Computed values

compound, symmetry, system, theory, computed bandgap [eV], measured
Y₂Be₂ZrO₇, #113, -, r2SCAN meta-GGA, 4.75, -
spinel cobalt orthogermanate, -, -, HSE06 hybrid DFT, 3.30, "optical gap = 3.16 eV (at an unstated temperature, by diffuse reflectance spectroscopy)"
TlPbCu2F8, I-4, -, HSE06 hybrid DFT, 0.32, -
Sr₃LaMnCrO₈, #38, -, HSE06 hybrid DFT, 2.70, -
SiGeO₄, #1, (100) in-plane biaxial strain of +0.5%, LAK, 5.20, -
RbMnBr₂Cl, #166, -, HSE06 hybrid DFT, 4.64, -
TaGaSeCl₄, #5, -, r²SCAN+rVV10, 1.93, -
CaAu₈In₂, #12, -, HSE06 hybrid DFT, 0.00, -